First-principles data

[r²SCAN] AlMn3Nb2 (P6_3/mmc) (remark: metallic, and in good metals electrons carry most of the heat): B/G = 1.09, speed of sound (longitudinal) = 5.97 km s⁻¹, vt = 3.84 km s⁻¹, mean sound velocity vm = 4.21 km s⁻¹, Debye characteristic temperature = 511 K, theoretical minimum κL = 1.3 W/(m K)
[optPBE-vdW] TaTe4 (P4/mcc): average volume per atom = 30.9 Å3/atom; vs experimental value: TaTe4 (P4cc): volume = 28.89 Å³/atom (diffraction)
[r²SCAN+rVV10] In2S3 (Cm): hydrostatic pressure coefficient of the energy gap = -202 meV/GPa, calculated volume deformation potential of the band gap aV = 5.93 eV, calculated derivative of the smallest direct gap with respect to ln V = 3.12 eV, bulk modulus B = 29.3 GPa; vs experimental value: In2S3 (I41/amd): bulk modulus = 63 GPa (powder, high-pressure X-ray diffraction); In2S3 (spinel, Fd-3m): pressure slope of the gap = 76 meV/GPa (298 K, indirect gap, optical absorption)
[HSE] InHgSeI (P3m1): calculated band gap = 1.36 eV
[r²SCAN] Lu8CoIn3 (P63mc): magnetization M = 0.00 μB/atom
[r²SCAN+SOC] BaHI (P4/nmm), mobile holes (h⁺): thermopower S with 1e+18 carriers/cm³ at 300 K = 456 μV/K, thermopower S with 1e+19 carriers/cm³ at 300 K = 262 μV/K, thermopower S with 1e+20 carriers/cm³ at 300 K = 102 μV/K, thermopower S with 1e+21 carriers/cm³ at 300 K = 54 μV/K
[r²SCAN+rVV10] InScMnSe3 (Cmcm): B/G = 1.71, speed of sound (longitudinal) = 3.33 km s⁻¹, vt = 1.91 km s⁻¹, mean sound velocity vm = 2.12 km s⁻¹, Debye characteristic temperature = 218 K, theoretical minimum κL = 0.48 W/(m K)
[r²SCAN] ZnMn2Se4 (Fd-3m): magnetization M = 1.14 μB/atom
[r²SCAN+rVV10] InBiS2 (C2/c): Bi 6s orbital occupancy per atom = 1.9, Bi 6s-band center vs. EF (occupied states) = -10.68 eV, Bi 6p orbital occupancy per atom = 2.7, Bi 6p-band center vs. EF (occupied states) = -2.63 eV, In 5s orbital occupancy per atom = 0.9, In 5s-band center vs. EF (occupied states) = -6.86 eV
[r²SCAN] SnKPS4 (P2_1/c): m*_DOS (electrons) = 0.91 m_0, Nc at 300 K = 2.2e+19 cm⁻³, energy separation between the two lowest conduction bands = 0.26 eV, hole eff. mass = 1.8 m_0, valence band DOS mass = 3.0 m_0, valence band effective density of states Nv at 300 K = 1.3e+20 cm⁻³
[r²SCAN+SOC] CrMg2CaN4 (Pmn2_1): intrinsic conductivity per unit relaxation time (σ/τ) at T = 900 K = 7.5e-05 ×10¹⁸ per Ω m s
[GGA-PBEsol] In2AlAs3 (P-3m1), (10-10) surface, 13.6 Å film: average DOS within approximately ±0.2 eV of the Fermi level = 0.312 states/eV per atom
[r²SCAN+rVV10] C15H10ClFO (P-1): C 2p orbital occupancy per atom = 2.8, occupied C 2p band center relative to the valence band maximum = -4.86 eV, H 1s orbital occupancy per atom = 0.7, occupied H 1s band center relative to the valence band maximum = -5.85 eV, O 2p orbital occupancy per atom = 4.6, occupied O 2p band center relative to the valence band maximum = -2.93 eV
[HSE] Cu2ZnSiS4 (Pmn2_1): average volume per atom = 18.3 Å3/atom; vs experimental value: volume = 18.26 Å³/atom (296 K, diffraction)
[r²SCAN] Ti8BiO7 (Cmmm), (130) face, top layer a half layer of Bi, then O: outward relaxation of surface Bi atoms relative to the slab center = 0.03 Å
[r²SCAN] CaZrS3O12 (R3c): valence-band hole effective mass within the ab plane = 26 m_0, hole mass parallel to the c-axis = 7.5 m_0